compound, source, unit cell volume [Å³]
"V6Si5 (Ibam, Z = 4, diffraction)", measured, 581.8
"KIn9Ni2 (P6/mmm, 12 atoms per cell, 293 K, diffraction)", measured, 283.7
"BIrPd (Fdd2, Z = 16, diffraction)", measured, 588.3
"SbH5C2N2F6 (P21/c, 64 atoms per cell, 143 K, diffraction)", measured, 728.9
"Pb9As4S15 (gratonite, R3m, hexagonal axes, Z = 3)", measured, 2122
"Ni31Si12 (γ, Ni31Si12 type, P321, 43 atoms per cell)", measured, 472.6
"HoZn (CsCl type, Pm-3m, 2 atoms per cell)", measured, 44.63
"CaCu3Co4O12 (cubic AA'3B4O12-type perovskite, Im-3, 40 atoms per cell)", measured, 361.3
"BaGe2 (I41/amd, Z = 4, diffraction)", measured, 333.1
"NaCuSe (P4/nmm, 6 atoms per cell, diffraction)", measured, 114.6
"Co3O4 (spinel, Fd-3m, 56 atoms per cell, neutron diffraction)", measured, 524.6
"Ca5(AsO4)3F (svabite, P63/m, Z = 2)", measured, 573.9
"SnH6Cl4O3 (P21/c, Z = 4, 150 K, diffraction)", measured, 837.8
"LiH (Fm-3m, 8 atoms per cell)", measured, 68.92
"Mg(AlH4)2 (P-3m1, 11 atoms per cell, 8 K, X-ray and neutron powder diffraction)", measured, 137.3
"AgGaO2 (R-3m, hexagonal axes, Z = 3, powder)", measured, 143.4